r2SCAN+U run on alpha-BiFeO3 finished: S_vib(50 K) = 12.0 J/(mol K), S_vib(100 K) = 34.5 J/(mol K), S_vib(200 K) = 80.5 J/(mol K), S_vib(298 K) = 118.0 J/(mol K), S_vib(600 K) = 196.5 J/(mol K), S_vib(1000 K) = 258.0 J/(mol K)
r2SCAN+rVV10 run on La4RuN [C2/m] finished: E_hull = 94 meV atom⁻¹, cohesive energy = 5.34 eV/atom, DOS(EF) = 0.67 per eV per atom, bare linear specific-heat coefficient γb = 9.48 mJ/(mol K²), density = 6.38 g cm⁻³
r²SCAN run on Sc6Te2Se [C2/m] finished: E_hull = 28 meV atom⁻¹, cohesive energy = 4.47 eV/atom, DOS(EF) = 0.59 per eV per atom, bare linear specific-heat coefficient γb = 12.42 mJ/(mol K²), density = 4.89 g cm⁻³, ΔHf (incl. SOC) = -0.994 eV/atom
PBEsol+DMFT run on B2 RhIn, -3% biaxial strain in the (001) plane finished: Sommerfeld coefficient γ = 1.532 mJ/(mol K²)
r²SCAN run on Ca2NiRh2 [Immm] finished: E_hull = 60 meV atom⁻¹, cohesive energy = 4.25 eV/atom, DOS(EF) = 0.53 per eV per atom, bare linear specific-heat coefficient γb = 6.30 mJ/(mol K²), density = 5.90 g cm⁻³
r²SCAN run on LaScGa2Al2 [P-3m1] finished: E_hull = 65 meV atom⁻¹, cohesive energy = 4.08 eV/atom, DOS(EF) = 0.54 per eV per atom, bare linear specific-heat coefficient γb = 7.62 mJ/(mol K²), density = 5.06 g cm⁻³
r²SCAN run on Y2ZnS [Cmcm] finished: E_hull = 0.0 meV atom⁻¹, cohesive energy = 4.51 eV/atom, DOS(EF) = 0.58 per eV per atom, bare linear specific-heat coefficient γb = 5.48 mJ/(mol K²), density = 5.11 g cm⁻³
r²SCAN run on YAgZnAl [F-43m] finished: E_hull = 83 meV atom⁻¹, cohesive energy = 3.36 eV/atom, DOS(EF) = 0.26 per eV per atom, bare linear specific-heat coefficient γb = 2.44 mJ/(mol K²), density = 6.37 g cm⁻³
r2SCAN+rVV10 run on Sc7NBr12 [R-3] finished: E_hull = 0.0 meV atom⁻¹, cohesive energy = 4.44 eV/atom, DOS(EF) = 0.15 per eV per atom, bare linear specific-heat coefficient γb = 7.2 mJ/(mol K²), density = 4.40 g cm⁻³
r²SCAN run on PtGa with 2/12 substitution of Ga atoms by Al finished: relative volume change upon formation from the pure elements = -12.7 %, heat of formation = -0.748 eV/atom, energy above the convex hull of competing phases = 0.00024 eV/atom
PBEsol+DMFT run on Ba2Ni3Sb2O2 [I4/mmm] finished: Sommerfeld coefficient γ = 24.273 mJ/(mol K²)
r²SCAN run on Cs2ThF6 [Immm] finished: constant-volume heat capacity at 50 K = 74.7 J/(mol K), constant-volume heat capacity at 100 K = 133.2 J/(mol K), constant-volume heat capacity at 200 K = 187.2 J/(mol K), constant-volume heat capacity at 298 K = 205.2 J/(mol K), constant-volume heat capacity at 600 K = 219.6 J/(mol K), constant-volume heat capacity at 1000 K = 222.3 J/(mol K)
r²SCAN run on Pd2RhS2 [Ibam] finished: E_hull = 120 meV atom⁻¹, cohesive energy = 4.22 eV/atom, DOS(EF) = 0.43 per eV per atom, bare linear specific-heat coefficient γb = 5.05 mJ/(mol K²), density = 8.14 g cm⁻³
r²SCAN run on Mg2PtGa2 [C2/m] finished: E_hull = 51 meV atom⁻¹, cohesive energy = 3.48 eV/atom, DOS(EF) = 0.32 per eV per atom, bare linear specific-heat coefficient γb = 3.80 mJ/(mol K²), density = 6.96 g cm⁻³, ΔHf (incl. SOC) = -0.515 eV/atom
r²SCAN run on wurtzite BeO [P63mc] finished: average atomic volume at room temperature = 6.96 Å3/atom, density at room temperature = 2.98 g cm⁻³, static-lattice bulk modulus = 225 GPa, volumetric elastic modulus at 0 K = 216 GPa, volumetric elastic modulus at room temperature = 215 GPa, isobaric heat capacity at room temperature = 25.8 J/(mol K); vs observed: volume = 6.90 Å³/atom (diffraction), density = 3000 kg/m³ (300 K), bulk modulus = 212 GPa (wurtzite, isothermal), heat capacity = 25.76 J/(mol K) (300 K)
r²SCAN run on Ca6Ag5Sb [Immm] finished: E_hull = 52 meV atom⁻¹, cohesive energy = 2.90 eV/atom, DOS(EF) = 0.44 per eV per atom, bare linear specific-heat coefficient γb = 12.6 mJ/(mol K²), density = 4.87 g cm⁻³, ΔHf (incl. SOC) = -0.447 eV/atom